Laboratory data

- PH6CN3F6 (R-3m, hexagonal axes, Z = 6, diffraction): unit cell volume (lab-measured) 1015 Å³
- Cs2TlMoF6 (Fm-3m, Z = 4, powder, X-ray diffraction): unit cell volume (lab-measured) 827.9 Å³
- C12H18NiO4 (P-1, Z = 1, 293 K, diffraction): unit cell volume (lab-measured) 322.3 Å³
- Ca2VP3H4O13 (C2/c, Z = 4, 296 K, diffraction): unit cell volume (lab-measured) 980.6 Å³
- ZnCr2O4 (spinel, Fd-3m, 56 atoms per cell): unit cell volume (lab-measured) 576.1 Å³
- YOs2 (MgZn2 type (C14), P63/mmc, 12 atoms per cell): unit cell volume (lab-measured) 214.3 Å³
- C5H11PO6 (P-1, 46 atoms per cell, 100 K, diffraction): unit cell volume (lab-measured) 418.1 Å³
- NaH6CN2ClO2 (Pmn21, Z = 4, 117 K, diffraction): unit cell volume (lab-measured) 576.3 Å³
- YbRh2 (MgCu2 type (C15), Fd-3m, 24 atoms per cell): unit cell volume (lab-measured) 410.5 Å³
- AgBiP2Se6 (R-3, hexagonal axes, Z = 6, powder X-ray diffraction): unit cell volume (lab-measured) 1515 Å³
- MnSO3 (R-3, hexagonal axes, 90 atoms per cell, diffraction): unit cell volume (lab-measured) 1153 Å³
- C6H6N5Cl (P21, Z = 2, 298 K, diffraction): unit cell volume (lab-measured) 400.4 Å³
- MnSn(BO3)2 (tusionite, dolomite type, R-3, hexagonal axes, Z = 3): unit cell volume (lab-measured) 303.6 Å³
- NbSe3 (P21/m, 24 atoms per cell, diffraction): unit cell volume (lab-measured) 513.3 Å³
- RbCaF3 (cubic perovskite, Pm-3m, 5 atoms per cell): unit cell volume (lab-measured) 88.42 Å³
- AlPO4 (C2, 72 atoms per cell, diffraction): unit cell volume (lab-measured) 1132 Å³